formula	space group	system	theory	atomic volume [Å3/atom]	measured
Cu2Pd4Pt3	C2/m, no. 12	-	r²SCAN	14.4	-
LaSbTe	Pnma, no. 62	-	r2SCAN+rVV10	31.3	-
NiAs-type NbS	P63/mmc	-	HISS	15.2	volume 15.42 Å³/atom (diffraction)
C7H9NO2Se	P1	-1.2% uniaxial strain along [001]	r2SCAN+D3(BJ)	9.7	-
CdCu2GeS2Se2	Fmm2, no. 42	-1.2% biaxial strain in the (001) plane	HSE06	21.5	-
Y4C2Se	R-3m	-	r2SCAN+rVV10	21.6	-
EuNi2Ga	P63/mmc	-	SevenNet-l3i5 (machine-learned potential)	18.5	-
InN4P3	Cm, no. 8	-	r2SCAN-L	14.8	-
Ba12Zn6Al	Im-3	-	r²SCAN	42.4	-
As3GeHf2	P-4m2, no. 115	-	BEEF-vdW	19.0	-
Ba2ZnS3	Pnma	+1.6% biaxial strain in the (001) plane	PET-OMat-S+D3(BJ) (machine-learned potential)	26.9	unstrained Ba2ZnS3 (Pnma): volume 26.74 Å³/atom (diffraction)
YScSe3	R3	-	r2SCAN+rVV10	26.6	-
CrO6W	P4/nmm, no. 129	at 15 GPa	r²SCAN	12.2	-
Pt3Zr7	P63mc, no. 186	-	r²SCAN	21.6	-
Au2Sr3Zn3	Cmcm, no. 63	-	r²SCAN	26.7	-
Bi2EuS4	Pnma, no. 62	-	r²SCAN	24.8	-